First-principles data

trigonal NbLiO₃ (112̄0) surface, film thickness 7.8 Å by WC => calculated band gap 2.95 eV [measured: bulk NbLiO3 (R3c): optical gap = 3.78 eV (single crystal, indirect, non-reduced crystal, optical absorption)]
LiBC (space group P6₃/mmc) by PBEsol => elastic constant C33 191.5 GPa, elastic constant C44 56.49 GPa, Poisson's ratio (Hill average) 0.163, longitudinal speed of sound in a polycrystal 12.42 km/s, transverse speed of sound in a polycrystal 7.879 km/s, elastic Debye temperature 1317 K
ordered Mg₀.₅Zn₁.₅TiO₄ (space group C2/m) by HSE06 => calculated band gap 3.23 eV
Zn₂Ru₃La (space group P6/mmm), spin-restricted by r2SCAN => energy of formation -0.10 eV per atom
MoTa₃B₂ (space group Fmm2) by PBE => density 13.69 g/cm³, energy above competing phases 106 meV/atom, cohesive energy 7.69 eV/atom, states at Fermi level 0.54 per eV per atom
ordered Ba₀.₅Sr₀.₅TiO₃ (space group P4/mmm), -1% uniaxial deformation along [110] by PBE => mean electron mass 0.59 electron masses
cubic K₂CsSb by PBE => density 3.30 g/cm³, energy above competing phases 5 meV/atom, cohesive energy 1.69 eV/atom
BaCd2Sb2 (space group P-3m1) by PBEsol => calculated band gap 0.00 eV
NH4SbCl6 (space group C2/c) by r2SCAN+D4 => volume 18.5 Å³ per atom [measured: volume = 18.47 Å³/atom (diffraction)]
Si₂P₂O (space group Cmc2₁) by PBEsol (remark: without LO-TO splitting) => top optical phonon 879 cm⁻¹
3R-CaGe₂ by PET-OMAD-S (machine-learned potential) => volume 23.4 Å³ per atom
Ag₃KBr₄ (space group Pm3̄m) by PBE => bulk modulus 29 GPa
BeThLaSi₃ (space group Pmm2) by isotropic Eliashberg theory in PBEsol => superconducting temperature by isotropic Eliashberg theory 0.0 K
antifluorite PtK₂Cl₆ (space group Fm3̄m) by SCAN (remark: doubtful: it includes the strain energy of another functional's geometry) => energy of formation -1.48 eV per atom [measured: formation enthalpy = -299.5 kcal/mol (298 K)]
Nd3Tl5 (space group Cmcm) by PBE => density 10.36 g/cm³, energy above competing phases -28 meV/atom, states at Fermi level 0.60 per eV per atom
NbVCN (space group P3m1) by PW91 => calculated band gap 0.00 eV
Cu₂BaCl₆ (space group P2₁) by r2SCAN+rVV10 => volume 26.3 Å³ per atom
NbLiN₂ (space group P2₁/m) by r2SCANh => calculated least direct gap 2.36 eV, density 5.08 g/cm³
AlSb (space group F4̄3m) by PBEsol => volume 29.3 Å³ per atom [measured: volume = 28.86 Å³/atom (diffraction)]
PtFeMn₂ (space group P4/mmm), same cell size and shape as Mn₂FeNi by PBE+rVV10L => density of states within about 0.2 eV of the Fermi level 1.091 states/eV per atom, spin polarisation near the Fermi level 12.56 %, largest spin moment on one atom 3.515 μB
AcFe2Si2 (space group I4/mmm) by r2SCAN => density 7.14 g/cm³, energy above competing phases 22 meV/atom, cohesive energy 4.82 eV/atom, states at Fermi level 0.59 per eV per atom
ordered Mg₀.₅Cd₀.₅Cl₂ (space group C2/m), isolated sheet, 1L by HSE06 => calculated band gap 5.65 eV
CuRuNb₂ (space group I4/mmm) by PBE => volume 15.5 Å³ per atom
LiBeSb (space group R3m) by r2SCAN+rVV10 => electron mass in the lightest direction 0.29 mₑ, electron mass in the heaviest direction 1.19 mₑ, density-of-states mass of the electrons 2.49 mₑ, electrons' distance to the next band at their edge 0.38 eV, electrons' least distance to the next band, among the states near their edge 0.25 eV, distance from the electrons' edge to the other spin's 0.00 eV